r²SCAN+rVV10 gives Ca2(O2)Br2 in C2/m, #12 an effective mass of electrons of 1.40 m_e. GGA-PBEsol gives BaSrCa2Bi2O in I4mm an effective mass of electrons of 0.13 m_e. mTASK gives MnNiS2O8 in P-3m1, #164 (remark: doubtful) an effective mass of electrons of 6.40 m_e. r²SCAN+rVV10 predicts that ZnTe (zinc telluride) in R-3m, #166 has an effective mass of electrons of 0.17 m_e. As measured, ZnTe (F-43m) has an electron mass of 0.13 m_e. r²SCAN gives YScSe3 in Pnma an effective mass of electrons of 1.30 m_e. GGA-PBEsol gives Cd3Pb3S2Se4 in P3m1, #156 (remark: doubtful) an effective mass of electrons of 0.32 m_e. r²SCAN+rVV10 predicts that ordered MoSSe0.5Te0.5 in C2/m, #12 (remark: doubtful) has an effective mass of electrons of 0.81 m_e. OFR2 predicts that Al2PAs in Pmn21 (-2.4% uniaxial strain along [010]) has an effective mass of electrons of 0.34 m_e. GGA-PBEsol predicts that PbHfSiO5 in C2/c, #15 (remark: doubtful) has an effective mass of electrons of 1.38 m_e. TM gives YSc2AlN4 in R3m (remark: doubtful: the gap is so narrow that the bands may be inverted) an effective mass of electrons of 0.26 m_e. r²SCAN+rVV10 predicts that NH4BAsO4F in Cc, #9 has an effective mass of electrons of 0.65 m_e. rSCAN gives ZrAuGa in F-43m, #216 an effective mass of electrons of 0.43 m_e. r²SCAN+rVV10 predicts that K3Sr2Cl7 in I4/mmm, #139 has an effective mass of electrons of 0.51 m_e. r²SCAN gives AuLi2PSe4 in I-42m, #121 (remark: doubtful) an effective mass of electrons of 0.19 m_e. r²SCAN+rVV10 predicts that Sr2GeS4 in Pnma, #62 has an effective mass of electrons of 0.56 m_e. r²SCAN+rVV10 gives Rb3Ba2UTe6 in C2/m, #12 an effective mass of electrons of 4.90 m_e. r²SCAN+rVV10 gives MgGeI4 in C2/m, #12 an effective mass of electrons of 0.42 m_e. r²SCAN+U gives MgCoMn3O8 in C2/m, #12 an effective mass of electrons of 1.30 m_e. r²SCAN+rVV10 gives HgInSeBr in P3m1, #156 an effective mass of electrons of 0.18 m_e. r²SCAN+rVV10 gives C12H8N4Nd2O14 in C2/c, #15 an effective mass of electrons of 14.00 m_e. r²SCAN+U gives V3O5F in Amm2 an effective mass of electrons of 2.20 m_e. HSE predicts that La11V4O26 in P-1, #2 has an effective mass of electrons of 23.00 m_e. r²SCAN+rVV10 predicts that CsICl3 in I4/mmm, #139 has an effective mass of electrons of 0.53 m_e. r²SCAN+D3(BJ) gives CTe2 (carbon ditelluride) in Pbcn, #60 (remark: doubtful) an effective mass of electrons of 0.70 m_e. GGA-PBEsol gives Al6PAs2Sb3 in P1, #1 (fixed Ga6PAs2Sb3 cell) (remark: doubtful: it relaxed to a cell whose proportions differ from the given one's by over 8%) an effective mass of electrons of 0.34 m_e. r²SCAN+rVV10 gives Tl2SrCdCl6 in R-3, #148 an effective mass of electrons of 0.81 m_e. r²SCAN gives RbSc2InS4 in P-6m2, #187 an effective mass of electrons of 0.99 m_e. r²SCAN gives Ra2LaRuO6 in Fm-3m, #225 an effective mass of electrons of 1.00 m_e. MS2 gives Li2CdSiSe3Te in Cm, #8 an effective mass of electrons of 0.21 m_e. r²SCAN predicts that Li2BaNb2O7 in C2/m, #12 has an effective mass of electrons of 0.60 m_e. WC gives MgPb2SSe2 in P-3m1, #164 an effective mass of electrons of 0.24 m_e. r²SCAN+rVV10 predicts that SbPbF7 in P-1, #2 has an effective mass of electrons of 1.08 m_e.